Q: What does r²SCAN+rVV10 give for C$_{28}$H$_{16}$N$_{4}$O$_{2}$S$_{2}$ in P$\bar{1}$, #2?
A: The volume per atom is 10.5 Å3/atom.
In the lab, C28H16N4O2S2 (P-1) shows a volume of 11.31 Å³/atom (298 K, diffraction).

Q: What does DFT-r2SCAN give for AlGa$_{2}$PAs$_{2}$ in I$\bar{4}$m2, #119?
A: The volume per atom is 21.9 Å3/atom.

Task: estimate the r²SCAN+rVV10 result for CoSn3F3 in R3m.
Answer: volume per atom 17.2 Å3/atom

Task: estimate the DFT-r2SCAN result for InGa$_{5}$Al$_{2}$As$_{8}$ in C2, #5.
Answer: volume per atom 23.4 Å3/atom

Q: What does DFT-r2SCAN give for LiCo$_{2}$MoN$_{4}$ in I$\bar{4}$2m, #121?
A: The volume per atom is 11.2 Å3/atom.

Task: estimate the DFT-HSE06 result for CdHg$_{2}$ZnS$_{4}$ in I$\bar{4}$2m, #121.
Answer: volume per atom 24.2 Å3/atom

Task: estimate the DFT-HSE06 result for CsRbBr$_{2}$F$_{2}$ in I4mm, #107 (at 2 gigapascals).
Answer: volume per atom 27.2 Å3/atom

Task: estimate the r²SCAN+rVV10 result for antimony selenoiodide in Pnma, #62.
Answer: volume per atom 32.0 Å3/atom
In the lab, it shows a volume of 31.15 Å³/atom (diffraction).

Q: What does PET-OMat-S+D3(BJ) (machine-learned potential) give for SrMg$_{5}$As$_{4}$ in P$\bar{3}$m1, #164?
A: The volume per atom is 22.4 Å3/atom.

Task: estimate the DFT-PBEsol result for Co$_{2}$Ag$_{2}$Ir$_{3}$ in Cm, #8 (-0.8% biaxial strain parallel to (001)).
Answer: volume per atom 13.7 Å3/atom

Task: estimate the DFT-PBEsol result for SnBiF5 in C2/c.
Answer: volume per atom 20.7 Å3/atom

Task: estimate the DFT-PBEsol result for SnGe$_{4}$C in P3m1, #156.
Answer: volume per atom 21.0 Å3/atom

Task: estimate the PET-MAD-S 1.6 (machine-learned potential) result for SrAgAu$_{4}$ in P$\bar{6}$m2, #187.
Answer: volume per atom 21.5 Å3/atom

Q: What does DFT-HSE06 give for Ni$_{3}$In in P6$_{3}$/mmc, #194 (at 12 gigapascals) (remark: doubtful)?
A: The volume per atom is 12.2 Å3/atom.

Q: What does r²SCAN+U give for TiW$_{2}$O$_{6}$ in P2$_{1}$, #4?
A: The volume per atom is 11.3 Å3/atom.

Task: estimate the DFT-r2SCAN result for CGe$_{13}$Si$_{2}$ in P3m1, #156.
Answer: volume per atom 21.1 Å3/atom